DFT results

formula & symmetry & case & measured & functional & remark & result \\
\hline
AgInHfS4 & Imma & - & - & DFT-r2SCAN & without LO-TO splitting & highest optical phonon frequency at Γ 363 1/cm \\
hexagonal CoMnGe & P63/mmc, hexagonal & under uniaxial strain of -0.75% in the [11-20] direction & unstrained CoMnGe (Ni2In type, P63/mmc): saturation moment per atom 0.92 μB & SOGGA & - & magnetization M 0.95 μB per atom \\
tetragonal NiAu4 & I4/mmm, tetragonal & at the lattice parameters of Pd4Ni & - & HISS & - & DOS within ~0.2 eV of EF 0.263 states/eV per atom \\
orthorhombic ScLuO3 & Pnma, orthorhombic & - & - & r2SCAN shifted to the HSE06 gap & - & n (E ∥ a, λ = 589 nm) 2.06; RI at 589 nm (along b) 2.01; refractive index nc at 589 nm 2.06 \\
2H-NbTe2 & P63/mmc & - & NbTe2 (C2/m): volume 26.20 Å³/atom (diffraction) & r2SCAN+rVV10 & - & volume 27.4 Å³ per atom \\
monoclinic PbGe & Cm, monoclinic & at the lattice parameters of SnGe & - & DFT-PBEsol & - & mean NN distance 2.704 Å; mean Pb-site bond distance (CN = 4) 3.052 Å \\
tetragonal In2Cu4TiSc & P4/mmm, tetragonal & - & - & DFT-r2SCAN & - & resistivity ρa at T = 300 K 15 micro-ohm cm; electrical resistivity along the c axis at 300 K 15 micro-ohm cm \\
La5FeRe3O16 & P-1 & - & - & DFT-HSE06 & - & calculated min. direct gap 1.50 eV \\
rhombohedral AlLa2Te & R-3m, rhombohedral & - & - & DFT-PBEsol & - & bulk modulus 51 GPa \\
tetragonal IrNi4Sc5 & P4/mmm, tetragonal & 193Ir Mössbauer resonance & - & DFT-r2SCAN & - & Ir isomer shift relative to Ir metal 1.35 mm/s \\
In4TeS3 & C2/m & Cm order with 50% unlike pairs & - & PET-MAD-S 1.6 (machine-learned potential) & - & enthalpy of formation -0.62 eV per atom \\
orthorhombic BaSi2O2N2 & Pbcn, orthorhombic & V_Ba, optimal growth conditions for forming the defect & - & r2SCAN with HSE06 band edges & further charges may be stable & defect formation energy E^f for a mid-gap Fermi level 2.29 eV \\
monoclinic Au2Pd2Ti & C2/m, monoclinic & - & - & DFT-r2SCAN & - & number of 3d electrons per titanium atom in filled states 2.7; Ti 3d-band center vs. EF (occupied states) -2.17 eV; number of 4d electrons per palladium atom in filled states 9.3; Pd 4d-band center vs. EF (occupied states) -2.81 eV; number of 5d electrons per gold atom in filled states 9.6; Au 5d-band center vs. EF (occupied states) -4.72 eV \\
orthorhombic Sn6CuY2 & Cmmm, orthorhombic & - & - & DFT-r2SCAN & - & bulk modulus 66 GPa \\
orthorhombic SnNb5 & Cmmm, orthorhombic & - & - & DFT-r2SCAN & - & bulk modulus 169 GPa \\
InSb0.375As0.625/In0.6875Al0.3125As0.375Sb0.625 on InSb0.375As0.625(001) & - & - & - & HSE06 + SOC & a layer has next to no gap & CBO (In0.6875Al0.3125As0.375Sb0.625 − InSb0.375As0.625) 0.556 eV; VBO (InSb0.375As0.625 − In0.6875Al0.3125As0.375Sb0.625) -0.003 eV; calculated Eg(InAs0.625Sb0.375) 0.005 eV; calculated Eg(In0.6875Al0.3125As0.375Sb0.625) 0.558 eV \\
Ti3MoIr2 & P4/mmm & - & - & DFT-r2SCAN & - & Ti–Ir nearest-neighbor distance 2.67 Å; Ti–Mo nearest-neighbor distance 2.67 Å \\
hexagonal SnFe3Hf2 & P63/mmc, hexagonal & - & - & DFT-r2SCAN & - & EFG Vzz (Sn) -6.64 ×10²¹ V/m²; Sn quadrupolar asymmetry parameter ηQ 0.00 \\
orthorhombic TaNd3O7 & C2221, orthorhombic & temp. 300 K & - & DFT-r2SCAN & - & phonon frequency below which 50% of the heat is carried 51 1/cm; phonon frequency below which 90% of the heat is carried 166 1/cm \\
rhombohedral MgSc2B2O2 & R-3m, rhombohedral & - & - & DFT-r2SCAN & - & volumetric mass density 3.90 g/cm3; E_coh 6.12 eV per atom; N(EF) 0.341 per eV per atom \\
Na(100)/PbSe(100) interface & - & - & - & r2SCAN+rVV10 & this method failed a lab check: work of separation & work of interfacial separation 0.576 J m-2 \\
monoclinic ordered Hg0.5Cd0.5Se & Cm, monoclinic & - & - & r2SCAN + SOC & The undoped crystal's own electrons and holes change the coefficient by 10 μV/K or more up to 10¹⁹ per cm³ at 300 K, up to 10¹⁹ at 600 K and up to 10²⁰ at 900 K, and the second set's often at heavier doping and lower temperature too. Those values, of which some even have their sign reversed, hang on the gap, and on giving electrons and holes the same relaxation time. r2SCAN usually makes a gap too narrow. HSE06 gives these bands a gap of 0.54 eV & intrinsic electron or hole concentration at 300 K 2e+17 cm^-3; intrinsic electron or hole concentration at 600 K 1.6e+18 cm^-3; intrinsic electron or hole concentration at 900 K 5e+18 cm^-3 \\
tetragonal Pt2RuPa & P4/mmm, tetragonal & - & - & DFT-r2SCAN & - & λ_dip (reflectance) 600 nm; reflectivity at the bottom of the spectral dip 46 % \\
rhombohedral Mn3Na2Cl8 & R-3m, rhombohedral & moments aligned in the same direction & - & PBEsol+SOC & - & magnetization M 1.15 μB per atom \\